Simulation summary

Sr2Si2O5(OH)2·H2O in Fdd2, no. 43 by r²SCAN => energy above the ground-state hull 0.0 meV per atom, E_coh 5.25 eV/atom, ρ 3.30 g cm⁻³
La2Ag2O2SeS in P4mm, no. 99 by r²SCAN => energy above the ground-state hull 1 meV per atom, E_coh 5.32 eV/atom, ρ 6.79 g cm⁻³
AgOF2 in C2, no. 5 by r2SCAN+rVV10 => energy above the ground-state hull 79 meV per atom, E_coh 2.89 eV/atom, ρ 4.09 g cm⁻³
GdFe4B in P6/mmm by r²SCAN (remark: One compound that might be among its lowest competing phases, Gd2Fe7B7 (from the Materials Project, space group Pccn, with 128 atoms in its primitive cell), went uncalculated, so the energy above the hull may be too low) => energy above the ground-state hull 0.0 meV per atom
RbSr2PuO5 in Immm by r²SCAN => energy above the ground-state hull 17 meV per atom, E_coh 5.30 eV/atom, ρ 6.06 g cm⁻³, ΔEf with SOC -2.912 eV/atom
Na2SrCeCl8 in P2/m by r2SCAN+rVV10 => energy above the ground-state hull 61 meV per atom, E_coh 3.93 eV/atom, ρ 2.69 g cm⁻³
Cr2NbV3(PO4)6 in P1, no. 1 by r2SCAN+U => energy above the ground-state hull 43 meV per atom, ρ 3.40 g cm⁻³
SmCoH6 (samarium cobalt hydride) in R-3m, no. 166 by r²SCAN (remark: 4f levels left out) => energy above the ground-state hull 0.0 meV per atom, ρ 5.80 g cm⁻³
BaZrTeO6 in P-31c, no. 163 by r²SCAN => energy above the ground-state hull 12 meV per atom, E_coh 5.54 eV/atom, ρ 5.15 g cm⁻³, ΔEf with SOC -2.526 eV/atom
KZnAuSe2 in Cmme by r2SCAN+rVV10 => energy above the ground-state hull 30 meV per atom, E_coh 3.15 eV/atom, ρ 5.86 g cm⁻³, ΔEf with SOC -0.775 eV/atom
Cs2YbBr4 in I4/mmm by r2SCAN+rVV10 => energy above the ground-state hull 8 meV per atom, E_coh 3.53 eV/atom, ρ 4.48 g cm⁻³, ΔEf with SOC -2.118 eV/atom
RbK2AcF6 in C2/m by r²SCAN => energy above the ground-state hull 109 meV per atom, E_coh 4.61 eV/atom, ρ 3.71 g cm⁻³, ΔEf with SOC -3.483 eV/atom
Cu3Cr(PO4)4 in Pm, no. 6 by r2SCAN+U => energy above the ground-state hull 127 meV per atom, ρ 3.64 g cm⁻³
Sr2YUS6 (strontium yttrium uranium sulfide) in P21/c, no. 14 by r2SCAN+rVV10 => energy above the ground-state hull 0.0 meV per atom, E_coh 5.45 eV/atom, ρ 4.51 g cm⁻³, ΔEf with SOC -2.188 eV/atom
Mg2MnSnO6 (magnesium manganese tin oxide) in R3, no. 146 by r2SCAN+U => energy above the ground-state hull 63 meV per atom, ρ 5.14 g cm⁻³, ΔEf with SOC -2.344 eV/atom
orthorhombic erbium pentaphosphate by r²SCAN (remark: 4f levels left out) => energy above the ground-state hull 0.0 meV per atom, ρ 3.68 g cm⁻³
C14H12CoN4O5 in C2/m, no. 12 by r2SCAN+rVV10 => energy above the ground-state hull 243 meV per atom, E_coh 5.12 eV/atom, ρ 1.76 g cm⁻³
RbMgScTe3 (rubidium magnesium scandium telluride) in P21/m, no. 11 by r2SCAN+rVV10 => energy above the ground-state hull 20 meV per atom, E_coh 3.70 eV/atom, ρ 4.32 g cm⁻³, ΔEf with SOC -1.298 eV/atom
MnGeF6 in P21/c by r2SCAN+U => energy above the ground-state hull 0.0 meV per atom, ρ 3.81 g cm⁻³
Sr(OH)Cl in P63mc by r²SCAN => energy above the ground-state hull 0.0 meV per atom, E_coh 4.42 eV/atom, ρ 3.13 g cm⁻³
pyrochlore Mn2In2O7 by r2SCAN+U => energy above the ground-state hull 0.0 meV per atom, ρ 6.50 g cm⁻³
RbKZn2P2 in P-3m1 by r2SCAN+rVV10 => energy above the ground-state hull 0.0 meV per atom, E_coh 2.60 eV/atom, ρ 3.56 g cm⁻³
YScIn2O6 (yttrium scandium indium oxide) in R3, no. 146 by r²SCAN => energy above the ground-state hull 58 meV per atom, E_coh 5.80 eV/atom, ρ 5.89 g cm⁻³
neptunium tetrafluoride (NpF4) in C2/c, no. 15 by r²SCAN => energy above the ground-state hull 0.0 meV per atom, E_coh 5.58 eV/atom, ρ 6.81 g cm⁻³, ΔEf with SOC -4.005 eV/atom; vs lab value: density 6.8 g/cm³ (monoclinic, ZrF4 type)